Calculated properties

* zinc blende aluminium phosphide (space group F-43m, No. 216), uniaxial strain ε = +1.5% along [001]: DFT-LDA εs 10.5; vs experimental value: unstrained AlP (F-43m): static permittivity 9.8 (compilation)
* Ti2InC (space group P63/mmc), +1% biaxial strain in the (0001) plane: GGA-PBEsol DOS near EF (about ±0.2 eV) 0.306 states/eV per atom, strain energy 3.126 meV/atom, mean in-plane stress σ∥ (positive = tensile) 3.364 GPa
* ilmenite sodium bismuthate(V): HSE formation energy -1.10 eV/atom
* mercury aluminum sulfide HgAl2S4 (space group I-4, No. 82): PET-OMAD-S (machine-learned potential) (remark: without LO-TO splitting) maximum zone-center phonon frequency (no LO-TO splitting) 446 cm-1
* Ta2CSi (space group Pmm2): GGA-PBE formation energy -0.18 eV/atom
* Lu1 O6 Pb2 Sb1 (space group C2/c, No. 15), temperature: 300: r²SCAN r2SCAN Boltzmann-transport lattice thermal conductivity κl along the best-conducting direction at 300 K 1.41 W/m-K, lattice contribution to the thermal conductivity along the least conducting axis at 300 K, calculated by solving the BTE with the r²SCAN functional 1.19 W/m-K, lattice thermal conductivity anisotropy ratio κ_max/κ_min at 300 K (BTE, r2SCAN) 1.18, average lattice thermal conductivity κL at 300 K without isotope scattering (Boltzmann transport equation, r2SCAN) 1.31 W/m-K, mean relative phonon linewidth at 300 K (r2SCAN) 5.7 %, off-diagonal share of κ_lat at 300 K with the r2SCAN meta-GGA 35 %
* barium bismuth fluoride Ba2Bi3F13 (space group I4mm, No. 107): r²SCAN theoretical density 7.12 g/cm3, E_hull (compound itself excluded from the hull) 65 meV/atom, cohesive energy per atom 4.34 eV/atom
* iron molybdenum oxide FeMoO5 (space group P-1, No. 2): r2SCAN+U theoretical density 4.14 g/cm3, E_hull (compound itself excluded from the hull) 174 meV/atom
* ordered MoS1.5Se0.5 (space group Pm, No. 6): vdW-DF2 formation energy -0.97 eV/atom
* L21 ScCu2Al: PET-OMAD-S (machine-learned potential) volume 14.4 A^3/atom
* NbWMo2 intermetallic (space group Fm-3m, No. 225): GGA-PBEsol volume 15.9 A^3/atom
* monoclinic ZrO2 (space group P21/c): GGA-PBE net spin moment 0.00 μB per atom
* rhombohedral potassium niobium oxide, (0001) in-plane biaxial strain of -2.25%, no out-of-plane cell relaxation: GGA-PBEsol ⟨dNN⟩ 2.074 angstrom, shortest O–X distance (X in the first shell) 1.906 angstrom, distance from O to its farthest first-shell neighbor 2.044 angstrom
* C1 K1 N4 (space group C2/m, No. 12): HSE06+D3 calculated band gap 4.95 eV
* ordered Cs0.5K0.5H (space group P4/mmm, No. 123): DFT-LDA (remark: doubtful: the cell and its end members may not have kept one structure) E_mix (ref. KH and CsH, both Fm-3m) 44.44 meV/atom
* HgGa2Se4 (mercury gallium selenide) (space group I-4, No. 82), constrained to the HgGa2S4 lattice: HSE06@PBE calculated band gap 1.97 eV; vs experimental value: unstrained HgGa2Se4 (I-4): band gap 1.95 eV (300 K, unpolarized, optical absorption)